evGW0 from r²SCAN run on rock salt KCl (Fm-3m) finished: least direct gap by evGW0 = 8.90 eV [measured: band gap 8.5 eV]
evGW0 from r²SCAN run on Cd2CaAs2 (P-3m1) finished: least direct gap by evGW0 = 1.08 eV